Calculated properties

| Formula | Space group | System | Functional | Remark | Result | measured |
|---|---|---|---|---|---|---|
| tetragonal Ti4Mn | I4/m | - | PET-OMat-S (machine-learned potential) | - | B_0 122 GPa | - |
| hexagonal SrAl3 | P63/mmc | - | DFT-r2SCAN | - | λ at the reflectance dip 440 nm; reflectivity at the dip 63 % | - |
| orthorhombic Cs2P3 | Fmmm | - | r²SCAN+SOC | The undoped crystal's own electrons and holes change the coefficient by 10 μV/K or more up to 10¹⁸ per cm³ at 900 K, and the second set's often at heavier doping and lower temperature too. Those values hang on the gap, and on giving electrons and holes the same relaxation time. r2SCAN usually makes a gap too narrow. HSE06 gives these bands a gap of 1.37 eV | undoped a-axis Seebeck coefficient at 600 K -139 μV/K; undoped a-axis Seebeck coefficient at 900 K -156 μV/K; intrinsic b-axis thermopower at 600 K 172 μV/K; intrinsic b-axis thermopower at 900 K 102 μV/K; intrinsic S_cc(600 K) -446 μV/K; intrinsic S_cc(900 K) -305 μV/K | - |
| AlB2-type TaB2 | - | at 300 K | DFT-r2SCAN | metallic, and in good metals electrons carry most of the heat; the lattice part leaves out scattering by electrons, so may be too high | κ_e (Wiedemann–Franz, 300 K) 62 W/m-K; κ_ph 51 W/m-K; κ_lat without phonon-isotope scattering 56 W/m-K; κ_lat (grain size 100 nm) 26 W/m-K; phonon thermal diffusivity 17 mm²/s; isochoric heat capacity per unit volume 3.00 MJ/(m³ K); heat-capacity-weighted relative anharmonic linewidth (% of phonon frequency) 0.47 | thermal conductivity = 10.9 W/(m K) (AlB2 type) |
| monoclinic Ag2PdF5 | C2/c | - | DFT-r2SCAN | - | square root of the a-axis mean-square displacement of Ag at 298 K 0.137 Å; root mean square displacement (RMSD) of Ag along the crystallographic b axis at 298 K 0.131 Å; √⟨u_c²⟩ of Ag at 298 K 0.128 Å; square root of the a-axis mean-square displacement of Pd at 298 K 0.111 Å; root mean square displacement (RMSD) of Pd along the crystallographic b axis at 298 K 0.098 Å; √⟨u_c²⟩ of Pd at 298 K 0.085 Å | - |
| monoclinic C6H2F4 | P21/c | - | r²SCAN+rVV10 | - | volume 10.6 Å³ per atom | volume = 11.81 Å³/atom (173 K, diffraction) |
| AlSe | P63/mmc | - | DFT-HSE06 | - | calculated band gap of the monolayer 2.68 eV | - |
| trigonal Hf2N2S | P-3m1 | at 300 K | DFT-r2SCAN | - | heat-carrier mean free path (median) 28 nm; median phonon group velocity (heat-carrying modes) 2.7 km/s; median phonon lifetime (heat-carrying modes) 12 ps | - |
| amorphous Ge32Sb27Te41 | - | - | r²SCAN+rVV10 | a learned potential made the glass; its conductivities tend to be high | glass-limit thermal conductivity at 300 K from Cahill's formula 0.29 W/m-K; Cahill–Pohl κ_min(T → ∞) 0.30 W/m-K; longitudinal elastic wave speed 2.53 km/s; transverse speed of sound 1.40 km/s | - |
| orthorhombic YOS | Cmce | - | DFT-r2SCAN | - | position of the strongest infrared absorption band 353 cm-1; highest infrared intensity among the vibrational modes 593 km/mol; sum of IR intensities 1955 km/mol; maximum polar-mode LO frequency ω_LO 554 cm-1 | - |
| cubic TiOsCoGa | F-43m | - | PBEsol+DMFT | - | largest persistent d-electron local moment in the paramagnet 0.079 μ_B; max. instantaneous d moment 1.529 μ_B; quasiparticle mass enhancement factor m*/m_b 1.344 | - |
| TiNb2C2 | C2/c | - | DFT-r2SCAN | - | r2SCAN square-wire resistivity ρ (w = 8 nm, T = 300 K) 58.5 μΩ cm | - |
| NdCdPO | R-3m | - | DFT-r2SCAN | - | average Bader volume of Nd 18.3 Å³; average Bader volume of Cd 19.0 Å³; average Bader volume of P 25.8 Å³; average Bader volume of O 15.7 Å³ | - |
| rhombohedral Sb2Se2S | R3m | - | r²SCAN+rVV10 | has imaginary modes | wavenumber of the most imaginary phonon mode -20 cm-1; frequency of the highest phonon mode 260 cm-1; highest longitudinal-optic mode frequency at the Brillouin zone centre 260 cm-1 | - |
| PbZrO3 | Imma | - | DFT-HSE06 | - | calculated minimum direct band gap 3.298 eV | - |
| rutile SnO2 | P42/mnm | interstitial Na, in the growth that favours it most | r²SCAN with HSE06 band edges | - | ΔH_f (E_F = E_VBM + E_g/2) 0.76 eV | - |
| AgAuBi6 | R-3 | - | r²SCAN+rVV10 | - | Bi 6p electron count per atom (filled states) 3.2; band center ε_6p − E_F of occupied Bi states -2.92 eV | - |
| monoclinic Rb2Sc2UTe6 | C2/m | - | r²SCAN+rVV10 | - | V_zz at the Rb nucleus -3.71 ×10²¹ V/m²; Rb quadrupolar asymmetry parameter η_Q 0.15; magnitude of e²qQ/h at the Rb site 12.0 MHz; highest-frequency Rb NQR line 6.00 MHz; V_zz at the Sc nucleus -0.34 ×10²¹ V/m²; Sc quadrupolar asymmetry parameter η_Q 0.11 | - |
| cubic LaY6Se8 | Fm-3m | - | r²SCAN+rVV10 | - | volume 25.3 Å³ per atom | - |
| NaNiCl4 | P-1 | - | r²SCAN+U+rVV10 | - | effective hole mass at 23 degrees from the direction perpendicular to the a–c plane 1.5 mₑ; hole effective mass at 29° from the a* axis 3.9 mₑ; hole mass 3° off [101] 5.0 mₑ | - |
| monoclinic Sc8MgC4 | C2/m | - | DFT-r2SCAN | - | local magnetic moment on Mg -0.04 μ_B | - |
| trigonal BaSnV2O8 | P-3 | - | DFT-r2SCAN | - | electronic contribution to the dielectric constant 3.52; ε_0 − ε_∞ 7.43; optical index n 1.88; refractive index anisotropy (Δn) 0.037; reflectivity below the band gap 0.093; electronic dipole polarizability 20.3 Å³ per formula unit | - |
| C49-TiSi2/Si(001), with segregated Sr | - | - | DFT-r2SCAN | - | interfacial energy γ 1.35 J m-2 | - |
| ScPdCuSi2 | I-4m2 | - | DFT-r2SCAN | - | ε′(633 nm) 0.79; imaginary part of the dielectric constant at a wavelength of 633 nm 15 | - |